[LDA] anatase (titanium dioxide): V/N = 11.0 Å³ per atom [experiment: volume 11.36 Å³/atom (diffraction)]